According to lab measurements, Cs3Ti2Cl9 (hexagonal, K3W2Cl9-related, P63/mmc, 28 atoms per cell) has a unit-cell volume of 833.9 Å³.

According to lab measurements, SiV3 (A15, Pm-3n, Z = 2, with 0.4% Fe, Mn) has a unit-cell volume of 105.4 Å³.

According to lab measurements, CsMnPO3F3 (P21, 36 atoms per cell, 100 K, diffraction) has a unit-cell volume of 564.6 Å³.

According to lab measurements, Cs2UBr6 (Fm-3m, Z = 4, X-ray powder diffraction) has a unit-cell volume of 1357 Å³.

In the laboratory, Mg5Si2O8F2 (P21/c, 34 atoms per cell, 296 K, diffraction) shows a unit-cell volume of 350 Å³.

According to lab measurements, NaCN (Pmmn, Z = 2, 5 K, neutron powder diffraction) has a unit-cell volume of 95.11 Å³.

In the laboratory, LiNbZnO4 (P4322, 28 atoms per cell, diffraction) shows a unit-cell volume of 310.5 Å³.

In the laboratory, AlN (rocksalt, Fm-3m, 8 atoms per cell) shows a unit-cell volume of 65.94 Å³.

According to lab measurements, Ge (BC8, Ia-3, 16 atoms per cell, 298 K, metastable, recovered from high pressure, powder X-ray diffraction) has a unit-cell volume of 333.1 Å³.

In the laboratory, Ti3Pt (A15, Pm-3n, Z = 2) shows a unit-cell volume of 127.5 Å³.

According to lab measurements, FeAsO4 (Imma, Z = 12, 293 K, diffraction) has a unit-cell volume of 946.3 Å³.

In the laboratory, Re5Si3 (W5Si3 type, I4/mcm, 32 atoms per cell) shows a unit-cell volume of 436.8 Å³.